We ran r²SCAN+U+rVV10 on monoclinic Fe2Br5F [No. 15] and found that its largest atom-resolved magnetic moment is 3.78 μB, its net magnetization is 0.00 T and its E(lowest non-FM order) − E(FM) is -11 meV per magnetic atom.
We ran DFT (r2SCAN) on orthorhombic LaCoNi4 [No. 65] and found that its ρ is 8.42 g cm⁻³, its formation energy with respect to competing phases is 34 meV atom⁻¹, its cohesive energy is 4.72 eV per atom and its density of states at the Fermi level is 0.75 per eV per atom.
We ran PET-OMat-S (machine-learned potential) on trigonal InGa2P3 [No. 156] and found that its bulk modulus B is 68 GPa.
We ran rigid-ion Morse (force field) on the (001) surface of Mg3Zn2O5 [Immm] (15.1 Å film) and found that its E_surf is 1.96 J/m^2.
When A15 V3Si [Pm-3n] (at 3 GPa) is calculated with DFT (PBE), the near-Fermi-level density of states (DOS, window half-width ≈ 0.2 eV) is 1.508 states/eV per atom.
When AuCu3-type LuPd3 is calculated with DFT (PBEsol), the ρ is 12.63 g cm⁻³, the average nearest-neighbour interatomic distance is 2.843 Å, the lattice parameter a is 4.020 Å and the mean bond length between the Lu site and its 12 nearest neighbours is 2.843 Å. In the lab, it shows a = 4.036 Å (diffraction).
We ran r²SCAN+D4 on Ti(SeO3)2 [P-3] and found that its ΔH_f is -1.63 eV per atom.
We ran DFT (r2SCAN) on monoclinic MgV5H6 [No. 12] and found that its largest atom-resolved magnetic moment is 1.21 μB, its net magnetization is 0.00 T, its Fermi-level spin polarization magnitude is 0.0 % and its E(lowest non-FM order) − E(FM) is -303 meV per magnetic atom.
When monoclinic HfZrI4 [No. 11] is calculated with hybrid DFT (HSE06), the computed E_g is 0.70 eV.
We ran DFT (r2SCAN) on YbZnSi [P63/mmc] and found that its ρ is 7.59 g cm⁻³, its formation energy with respect to competing phases is -54 meV atom⁻¹, its cohesive energy is 3.31 eV per atom and its density of states at the Fermi level is 0.53 per eV per atom.
We ran DFT (r2SCAN) on orthorhombic NbMoSn [No. 63] and found that its ΔH_f is 0.04 eV per atom.
We ran DD-r²SCANH with spin-orbit coupling on NaNbMoO6 [P21] and found that its difference between the lowest direct and fundamental band gaps (E_dir − E_g) in DD-r2SCANH is 0.00 eV.